crystal & symmetry & case & theory & remark & result & experimental value \\
\hline
GaMg$_{16}$Ba$_{2}$ & R3m & - & r2SCAN & - & electric field gradient (EFG) V$_{zz}$ at gallium nuclei -3.41 ×10²¹ V/m²; EFG asymmetry parameter η at the Ga site 0.00; size of the Ga NMR quadrupolar coupling C$_{Q}$ 14.1 MHz; highest NQR transition frequency for Ga 7.06 MHz & - \\
AlSiON glass (29.4 at.% Al, 12.6 at.% Si, 35.4 at.% O and 22.6 at.% N) & - & - & r2SCAN+rVV10 & a learned potential made the glass; this method failed its lab check; its conductivities tend to be low & Allen-Feldman thermal conductivity at 600 K 1.75 W/m·K & - \\
BiLaBaTe & P4/mmm & - & HSE06 & without spin-orbit coupling & theoretical band gap 0.31 eV & - \\
C$_{3}$H$_{5}$KO$_{4}$ & P2$_{1}$/c & - & r2SCAN+rVV10 shifted to the HSE06 gap & - & refractive index in the long-wavelength limit 1.56; electronic dielectric constant 2.42; n(589 nm) 1.57; Δn(λ → ∞) 0.116; Δn at 589 nm 0.122; Abbe number 68 & - \\
SnIr$_{2}$LaAs & P4/nmm & - & r2SCAN & metallic, and in good metals electrons carry most of the heat & Pugh's ductility index (B/G) 2.67; longitudinal wave speed c$_{L}$ 4.35 km s⁻¹; v$_{t}$ 2.17 km s⁻¹; Debye velocity 2.44 km s⁻¹; T$_{Debye}$ 265 K; glass limit of κ$_{lat}$ 0.65 W/m·K & - \\
Fe$_{4}$YGe$_{2}$ & - & (100) film, approximately 7 Å thick, with Si on the outermost Ge sites & PBEsol+DMFT & - & maximum PM-phase persistent d-shell moment 1.815 μB; largest instantaneous d-electron local moment 2.361 μB & - \\
SnZnRu & I4/mmm & - & r2SCAN & - & E$_{form}$ -0.11 eV/atom & - \\
MnCa$_{5}$Se$_{6}$ & C2/m & - & r2SCAN+rVV10 & - & atomic volume 24.8 Å³/atom & - \\
famatinite-type Cu$_{3}$SbSe$_{4}$ & - & - & BLYP & - & modulus of elasticity in shear (isotropic) 19.1 GPa; aggregate Young's modulus 50.5 GPa; Poisson coefficient ν in the isotropic approximation 0.324; elastic stiffness coefficient c$_{11}$ 65.7 GPa; elastic stiffness coefficient c$_{12}$ 39.2 GPa; elastic stiffness coefficient c$_{13}$ 39.1 GPa & shear modulus = 19 GPa (298 K), Young's modulus = 53 GPa (298 K), Poisson's ratio = 0.3 (polycrystal, 96.6% dense, 295 K, from measured sound velocities) \\
AlMgCsF$_{6}$ & Imma & - & r2SCAN+rVV10 & - & compression modulus 71 GPa & - \\
Zr3P2S2 & Cmmm & - & r2SCAN & - & total magnetic moment per atom 0.00 Bohr magnetons per atom & - \\
hexagonal perovskite Ta$_{4}$Ba$_{5}$O$_{15}$(01$\bar{1}$3) surface & - & - & r2SCAN & - & γ$_{surf}$ 0.92 J/m² & - \\